1. As4CuGaSi2 in I-4: hybrid DFT (HSE06) volume per atom 21.2 Å³/atom
2. MoNb2Ti in P4/mmm: CHGNet 0.3.0 (machine-learned potential) volume per atom 17.3 Å³/atom
3. AsGePZn in I2_12_12_1: hybrid DFT (HSE06) volume per atom 21.4 Å³/atom
4. CaYAl3O7 in P21: DFT (r2SCAN) volume per atom 12.4 Å³/atom
5. InPuSn2Br8 in P2/m: r²SCAN+rVV10 volume per atom 35.7 Å³/atom
6. MnO8Sc2Te in Cmmm, magnetic moments reversed on every other (010) plane: DFT (r2SCAN) volume per atom 11.3 Å³/atom
7. L21 AlPd2Sc: DFT (r2SCAN) volume per atom 15.9 Å³/atom
8. C2H6Cu in P2_1/c: rVV10 volume per atom 8.0 Å³/atom
9. Ir8MnTi in P4/m: hybrid DFT (HSE06) volume per atom 14.1 Å³/atom
10. CeAgP4O12 in P21/c: r²SCAN+U volume per atom 13.4 Å³/atom
11. MoO3 in P4/nmm: DFT (r2SCAN) volume per atom 14.2 Å³/atom [experiment: MoO3 (Pnma): volume 12.68 Å³/atom (293 K, diffraction)]
12. PuIn3 in Pm-3m: DFT (r2SCAN) volume per atom 25.1 Å³/atom
13. Mg4STe3 in Cm: DFT (PBEsol) (remark: doubtful: two programs disagree under PBEsol) volume per atom 30.3 Å³/atom
14. NiFe2O4 in C2/m: r²SCAN+U volume per atom 10.4 Å³/atom
15. Co5RhSe12 in C2/m: r²SCAN+rVV10 volume per atom 18.5 Å³/atom
16. BiInS2 in P21/m: hybrid DFT (HSE06) volume per atom 26.9 Å³/atom
17. Ca2Pt2Zn in Immm: DFT (PBEsol) volume per atom 20.4 Å³/atom
18. AsB2P in P-4m2, at 16 GPa: GFN1-xTB (tight binding) volume per atom 11.5 Å³/atom
19. NiSrZn3 in Pm-3m: DFT (r2SCAN) volume per atom 19.8 Å³/atom
20. B4N3As in P3m1, +1.2% biaxial strain in the (0001) plane: DFT (PBEsol) volume per atom 7.5 Å³/atom
21. Co4NbRu in F-43m: DFT (PBEsol) volume per atom 11.9 Å³/atom
22. CuO14S2Te2Y2 in P-1: r²SCAN+U volume per atom 13.4 Å³/atom [experiment: volume 13.27 Å³/atom (298 K, diffraction)]
23. Co4Pd6Pt4Be in I4/mmm: DFT (r2SCAN) volume per atom 13.5 Å³/atom
24. AgCrLiO4 in I-4, ε_[001] = +2.4%, uniaxial: revTPSS volume per atom 14.8 Å³/atom
25. Au2Pb3 in P6_3/mmc: HISS volume per atom 26.8 Å³/atom
26. Ga2Rh5Y3 in P4/mbm: DFT (r2SCAN) volume per atom 17.8 Å³/atom
27. Br2Cs5S4Sb in Amm2: r²SCAN+rVV10 volume per atom 41.8 Å³/atom
28. Cu5Ga in C2/m: DFT (r2SCAN) volume per atom 11.9 Å³/atom
29. CoKOsP2 in I-4m2: DFT (r2SCAN) volume per atom 19.2 Å³/atom
30. Co4GaMn3 in P4/mmm: DFT (PBEsol) volume per atom 11.1 Å³/atom
31. Ti2Sn in P63/mmc: MS1 volume per atom 18.1 Å³/atom [experiment: volume 17.81 Å³/atom (diffraction)]
32. AgPd2Sb in Fm-3m: DFT (PBEsol) volume per atom 16.7 Å³/atom